Computed values

At the r2SCAN level, CaPd₃Ga₂ [P6/mmm, No. 191] shows a λ_dip (reflectance) of 720 nm and a R at the reflectance dip of 66 %.
At the r2SCAN+rVV10 level, the (151) surface of ScIn3Ti2Se10 [C2/m] shows a surface energy of 0.47 J m-2.
At the r2SCAN+U level, a neutral O vacancy in Sr4AlMoO8 [Cmmm] (site 4i at 0 0.15 0, O-rich) shows a ΔM_tot of 2 μB.
At the PBEsol level, Zr₆WSb₂ [P6̄2m, No. 189] shows a formation enthalpy of -0.45 eV atom⁻¹.
At the r2SCAN+U level, CeMn(AsO₄)₂ [I4̄m2, No. 119] (evaluated at temperature T = 300 K) shows a cubic force at classical thermal amplitudes (% of harmonic) of 16, a percent of heat-carrying phonon scattering due to four-phonon processes of 16 and a percent of lattice heat conduction due to interband phonon tunneling of 17.
At the r2SCAN level, CaTa2O6 [C2/m] shows a volume of 13.8 Å³/atom. In experiments on CaTa2O6 (Pnma), the volume is 12.41 Å³/atom (diffraction).
According to r2SCAN+rVV10 shifted to the HSE06 gap, Mo2Se3S [P-6m2] has a calculated E_onset − Eg of 0.98 eV, an optical absorption edge at 10 μm⁻¹ (direct transitions only) of 1.97 eV, a direct absorption coefficient at 589 nm of 13 per μm and an ideal solar cell efficiency for a 0.5 μm thick absorber with direct absorption only of 9.1 %.
At the r2SCAN+rVV10 shifted to the HSE06 gap level, RbSnH [P2₁/m, No. 11] shows a calculated E_onset − Eg of 0.03 eV, an optical absorption edge at 10 μm⁻¹ (direct transitions only) of 1.61 eV and an ideal solar cell efficiency for a 0.5 μm thick absorber with direct absorption only of 29.6 %.
According to r2SCAN+U, TlSr₂Cu₂AmO₇ [Pmm2, No. 25] has an average Bader charge of Tl of 1.36 e, an average Bader charge of Sr of 1.62 e, an average Bader charge of Cu of 1.09 e, an average Bader charge of Am of 2.08 e and an average Bader charge of O of -1.26 e.
According to r2SCAN, the (100) surface of Ni3Si2 [Pmmn] (no spin) has a work function Φ of 5.08 eV.
At the HSE06 with r2SCAN's spin-orbit shift level, a vertical MgBr₂/SbI₃ heterostructure of monolayers shows a calculated bandgap of SbI₃ of 2.42 eV and a calculated bandgap of MgBr₂ of 5.90 eV.
According to MACE-MPA-0+D3(BJ) (machine-learned potential), a 2D sheet of Bi₂Te₃ (dibismuth tritelluride) [Pnma, No. 62] (1 layer thick) has a cleavage energy Ecl of 0.53 J m-2.
According to r2SCAN, R-phase titanium nickelide [P3̄, No. 147] has a volume of 13.3 Å³/atom. Experimentally, it has a volume of 13.66 Å³/atom (diffraction).
According to PET-MAD-S 1.6+D3(BJ) (machine-learned potential), ZrSn₂S₃Se₃ [P3m1, No. 156] (uniaxially strained by +1.5% along [112̄0], zero transverse strain) has a wavenumber of the lowest-lying optical phonon at the Brillouin zone centre (negative if imaginary) of 20.39 cm-1.
At the r2SCAN level, Cu₅GeP [P4/mmm, No. 123] shows a density of states at the Fermi level of 0.26 per eV per atom.
At the r2SCAN with HSE06 band edges level, Cr_Zn in Cd₂ZnO₃ [Imm2, No. 44] (remark: further charges may be stable; Its formation energy is below zero at every Fermi level, so either the crystal takes up this defect in bulk, or a competing phase that would limit it isn't listed) shows an unpaired-electron count n_unp at a net charge of +3 of 1 and an unpaired-electron count n_unp at a net charge of +2 of 2.
According to r2SCAN, Al₂RuO₆ [P321, No. 150] has a magnetic moment of 0.22 μB/atom.
At the r2SCAN level, VIr [Cmmm, No. 65] shows a partial DOS of V 3d states at EF per eV and V atom of 0.75 and a partial DOS of Ir 5d states at EF per eV and Ir atom of 0.25.
According to r2SCAN, CaSnO₃ (calcium metastannate) [Cmcm, No. 63] has a temperature coefficient of the conduction band edge at 300 K (fixed lattice) of -0.25 meV/K, a zero-point renormalization of the conduction band minimum at fixed lattice parameters of -159 meV and a CBM renormalization at 300 K without thermal expansion of -195 meV.
According to PBEsol, Cr5Si3 [P63/mcm] has a modulus of elasticity in shear of 140 GPa and a Young's modulus of elasticity of 348 GPa.
According to HSE06, LiAlS3O6Cl4 [Pnma] has a calculated VBM–CBM gap of 4.09 eV.
At the r2SCAN+rVV10 level, Cs₄Rb₃KH₈ [R3̄m, No. 166] shows a number of electrons in occupied 5p states per Cs atom of 6.0, an occupied Cs 5p band center relative to the valence band maximum of -8.44 eV, a number of electrons in occupied 4p states per Rb atom of 6.0, an occupied Rb 4p band center relative to the valence band maximum of -10.65 eV, a number of electrons in occupied 3p states per K atom of 6.0 and an occupied K 3p band center relative to the valence band maximum of -13.44 eV.
According to r2SCAN, the (116) surface of Li2ZnSnTe4 [I-42m] has a surface energy of 0.37 J m-2.
According to B3PW91, ordered Ga₀.₂Al₀.₈As [I4̄m2, No. 119] has a calculated lowest direct bandgap of 2.533 eV.